Computed values

VTa2Te2Se4 (space group P3m1); hybrid DFT (HSE06); computed VBM–CBM gap: 0.00 eV
GaIr4La2Si3 (space group P-4m2); DFT (r2SCAN); shortest Ir–Si bond length: 2.43 Å; shortest Ir–Ga bond length: 2.50 Å; shortest La–Ir bond length: 3.18 Å
ScFeLi2O4 (space group Imma); r2SCAN+U; volume per atom: 9.7 A^3/atom
Cu8TeS4 (space group Cm); hybrid DFT (HSE06); computed VBM–CBM gap: 0.00 eV
cubic TiC; DFT (PBEsol); D(E) averaged from about 0.4 eV below to about 0.4 eV above E_F: 0.162 states/eV per atom; G_Hill: 186.5 GPa; Young's modulus E in the Hill approximation: 453.8 GPa; highest Γ-point phonon frequency of the simulation cell: 696.0 1/cm; VRH Poisson's ratio: 0.216; polycrystalline longitudinal sound velocity: 10.13 km/s [experimental value: shear modulus = 192.9 GPa (isotropic average), Young's modulus = 448 GPa (bulk value), Poisson's ratio = 0.17 (sound velocity), longitudinal speed of sound = 10.03 km/s (298 K)]
Al3GaInSb5 (space group Cm), +0.8% biaxial strain in the (001) plane; DFT (r2SCAN) (remark: doubtful); electron band mass: 0.07 mₑ
Sn6Zn3Ca2 (space group Cmcm); DFT (r2SCAN); plasma energy: 3.25 eV; RMS Fermi velocity: 6.50 ×10⁵ m/s; product of electrical resistivity ρ and carrier mean free path λ: 33.0 ×10⁻¹⁶ Ω m²; lowest Drude plasma frequency: 2.46 eV; plasma frequency along the direction where it is highest: 3.63 eV; resistivity scaling figure of merit ρλ for the best axis: 27.3 ×10⁻¹⁶ Ω m²
YTlTe2 (space group R-3m); hybrid DFT (HSE06); computed VBM–CBM gap: 1.01 eV
YbNiCu4 (space group F-43m); DFT (r2SCAN); computed band gap with SOC: 0.00 eV
Rh2WMg (space group P4/mmm), (110) surface plane, 10.1 Å film; MS-PBEl; D(E) averaged from about 0.2 eV below to about 0.2 eV above E_F: 0.610 states/eV per atom
FeGaO3 (space group P63/mmc), spins up-down-up-down; DFT (PBEsol); net spin moment: 0.00 Bohr magnetons per atom [experimental value: FeGaO3 (orthorhombic Pc2_1n, Pna21): saturation moment per atom = 0.09 μB (ceramic, 5 K, vibrating sample magnetometry)]
D03 Mg3Pr; DFT (r2SCAN); average Bader volume of Pr: 30.6 Å³; average Bader volume of Mg: 24.0 Å³
P-3m1 CaMg2Sb2(0001)/Fm-3m Li2Se(110) junction, lattice match 3; r2SCAN+rVV10; ideal work of separation: 0.737 J m⁻²; minimum interfacial distance: 2.58 Å; dipole potential step across the interface: 0.0754 eV
Cr2Ni5Rh5 (space group C2/m); DFT (r2SCAN); local magnetic moment on Cr: -2.60 Bohr magnetons
P-6m2 WN(0001) on Pnma BaCO3(100); r2SCAN+rVV10 (remark: this method failed a lab check: work of separation); ideal work of separation: 1.49 J m⁻²
ZnZr3O (space group Cmcm); DFT (r2SCAN); compression modulus: 143 GPa
M-type TaTbO4, F_O, site 8f at 0.16 0.29 0.66, in the growth that favours it most; r2SCAN with HSE06 band edges; defect formation energy ΔH_D,q (q = +1, E_F = E_V): -3.45 eV; defect formation energy ΔH_D,q (q = 0, E_F = E_V): 0.94 eV; defect formation energy ΔH_D,q (q = -1, E_F = E_V): 6.32 eV
a-Co78Si11Zr11; DFT (r2SCAN) (remark: a learned potential made the glass); specific heat capacity in the harmonic approximation at 100 K: 0.233 J g⁻¹ K⁻¹; specific heat capacity in the harmonic approximation at 150 K: 0.311 J g⁻¹ K⁻¹; specific heat capacity in the harmonic approximation at 200 K: 0.352 J g⁻¹ K⁻¹; specific heat capacity in the harmonic approximation at 250 K: 0.374 J g⁻¹ K⁻¹; specific heat capacity in the harmonic approximation at 300 K: 0.388 J g⁻¹ K⁻¹; specific heat capacity in the harmonic approximation at 400 K: 0.402 J g⁻¹ K⁻¹
AgPtY2 (space group P4/mmm); DFT (PBEsol); compression modulus: 94 GPa
CsRhP2S7 (space group C2); hybrid DFT (HSE06); computed VBM–CBM gap: 2.57 eV
Hg2MgS3 (space group Immm), on the lattice of MgCd2S3; PET-OMAD-S (machine-learned potential); min. optical phonon freq. at Γ (imag. as negative): 51.59 1/cm
Ti8LiPdZn2 (space group I4/mmm); DFT (r2SCAN); D(E) averaged from about 0.4 eV below to about 0.4 eV above E_F: 0.782 states/eV per atom
SnRh2U2 (space group P4/mbm); DFT (r2SCAN); occupation n_6d per U atom: 2.7; DOS-weighted average of E − E_F over occupied U 6d states: -2.93 eV; occupation n_5f per U atom: 2.9; DOS-weighted average of E − E_F over occupied U 5f states: -0.89 eV; occupation n_4d per Rh atom: 8.2; DOS-weighted average of E − E_F over occupied Rh 4d states: -3.05 eV
BiSnNb6 (space group Pm-3); DFT (r2SCAN); calculated density: 9.70 g/cm³; formation energy ΔE_cp relative to the most competing phases: -2 meV per atom; cohesive energy per atom: 5.66 eV atom⁻¹; density of states at the Fermi energy: 1.15 per eV per atom
MgV2P2O8 (space group C2/c); hybrid DFT (HSE06); largest unsigned sphere-projected magnetic moment among vanadium sites: 2.22 Bohr magnetons
AuInI2 (space group C2/m); DFT (r2SCAN); mean distance between the indium site and the 2 closest atoms: 2.941 Å
GaIn2Mg7 (space group P3m1); DFT (r2SCAN); average Bader volume of Mg: 8.9 Å³; average Bader volume of In: 58.9 Å³; average Bader volume of Ga: 52.7 Å³
AuK5O2I2 (space group Pbam); r2SCAN+rVV10; heat capacity per unit mass at constant volume and 298 K: 0.346 J g⁻¹ K⁻¹
Sc3MgO (space group Pm-3m); TM; D(E) averaged from about 0.2 eV below to about 0.2 eV above E_F: 0.537 states/eV per atom
CuAuAl2O4 (space group P-6m2); DFT (r2SCAN); DOS effective mass m_d* of the conduction band: 0.91 mₑ; 300 K effective density of conduction-band states N_C: 2.2e+19 cm⁻³; E_CB2 − E_CB1: 1.58 eV; hole effective mass m_h*: 0.84 mₑ; m*_DOS,h: 3.9 mₑ; effective density of states in the valence band at 300 K: 1.9e+20 cm⁻³
GaInSbAs (space group P3m1); r2SCAN+rVV10; net spin moment: 0.00 Bohr magnetons per atom
ScCuCa2O3Se (space group P4/nmm); DFT (r2SCAN); electron mass m* in the basal (ab) plane: 0.32 mₑ; m_e*[001]: 0.49 mₑ